monoclinic K3VO2(SO4)2 [P21, #4]; r²SCAN (remark: signs depend on the cell's orientation); linear electro-optic coefficient r12: -0.10 pm/V; linear electro-optic coefficient r61: -0.01 pm/V
monoclinic Bi5Cu4S10 [C2/m, #12]; PBEsol; volume per atom: 21.0 Å3/atom [experiment: volume = 22.17 Å³/atom (diffraction)]
rhombohedral Sr3SF3 [R-3, #148], temp. 300 K; r²SCAN; Λ_median of heat-carrying phonons: 41 nm; κ-weighted median phonon speed: 2.6 km/s; median heat-carrier lifetime: 14 ps
tetragonal Ni9In2Sn [P4/mmm, #123]; r²SCAN; unscreened plasma frequency: 3.45 eV; rms band velocity at the Fermi level: 2.67 ×10⁵ m/s; product of electrical resistivity ρ and carrier mean free path λ: 14.4 ×10⁻¹⁶ Ω m²; ωp,min: 3.26 eV; maximum plasma frequency: 3.54 eV; ρ × λ (best axis): 13.7 ×10⁻¹⁶ Ω m²
orthorhombic SiTe2 [Ibam, #72], (001) biaxial strain, ε = +1.5%; vdW-DF3-opt1; lowest zone-centre optic mode frequency (negative when imaginary): 43.82 cm-1
triclinic C12H8F6O3 [P-1, #2]; r2SCAN+rVV10; convex hull distance ΔE_hull: 282 meV atom⁻¹; cohesion energy: 4.99 eV atom⁻¹; mass density: 1.87 g/cm^3
(11-20)-oriented trigonal Zr2Pd3NiAl2 surface [P3m1, #156], slab thickness = 6.3 Å; HSE06 (remark: doubtful: it includes the strain energy of another functional's geometry); specific surface energy: 1.92 J m⁻²
(331)-oriented antifluorite Li2Te surface; r2SCAN+rVV10; specific surface energy: 0.43 J m⁻²
MoN on diamond(001); r2SCAN with HSE06 band edges (remark: this method failed its lab check); electron Schottky barrier: 3.84 eV; hole Schottky barrier: 1.45 eV
monoclinic Y2Ru2In3 [C2/m, #12]; r²SCAN; bare conduction-electron plasma energy Ep: 3.36 eV; smallest eigenvalue of the unscreened plasma frequency tensor: 2.91 eV; lowest-energy plasmon: 13.05 eV; percentage of solar radiation absorbed by an opaque slab: 44 %; visible transmittance T_vis at a film thickness of 10 nm: 27 %; hyperbolic bandwidth: 0.00 eV
tetragonal ScAsTe [P4/nmm, #129], Ge atom occupying an As lattice site (Ge_As), 1 out of 8; optB86b-vdW; DOS within ~0.4 eV of EF: 0.330 states/eV per atom
Ag2BaS2(0001) covered by ZrN(100); r2SCAN+rVV10 (remark: this method failed a lab check: work of separation); work of separation (WoS): 1.00 J m⁻²
Li6NI3 [P-3m1]; r²SCAN; volume per atom: 19.9 Å3/atom
monoclinic Ni3VO4(AsO4) [C2/m, #12], temp. 300 K; r2SCAN+U; frequency at 50% cumulative lattice thermal conductivity for 100 nm grains: 94 cm-1; frequency at 90% cumulative lattice thermal conductivity for 100 nm grains: 194 cm-1
hexagonal ordered W0.5Mo0.5Se2 [P-6m2, #187], Se-on-Mo antisite defect (Se_Mo); HSE06 (remark: further charges may be stable); E(0/-) - E_VBM: 0.67 eV; E_CBM - E(0/-): 0.75 eV
CuGaSe2(110)/GaAs(110) junction; HSE06 (remark: this method missed its lab check); electron barrier from GaAs into CuGaSe2: -0.22 eV